With hybrid DFT (HSE06), we obtain for InSbO$_3$ in R3m, #160 (at 1.5 gigapascals) a calculated E$_{gap}$ of 4.41 eV.

With r²SCAN+rVV10, we obtain for cubic BeSe(110) on a rhombohedral Ga$_2$O$_3$(01$\bar{1}$2) substrate an ideal work of separation (W$_{sep}$) of 1.39 J/m2, a minimum distance across the interface d$_{min}$ of 1.58 Å and an interfacial dipole energy of 1.54 eV.

In experiments on BaAg2SnSe4 (I222), the volume is 27.81 Å³/atom (298 K, diffraction). Calculations on BaAg2SnSe4 in Ama2 with DFT (r2SCAN) yield a volume per atom of 29.3 Å³/atom.

Calculations on Zr$_2$NbRu$_5$Si$_2$ in P4/mbm, #127 with DFT (r2SCAN) yield a shear modulus μ of 98.4 GPa, a Young's modulus (Y) of 258 GPa, a Poisson's ratio σ of 0.31, a calculated density of 8.99 g cm⁻³, a modulus of hydrostatic compression of 230 GPa and an elastic anisotropy index Aᵁ of 0.73.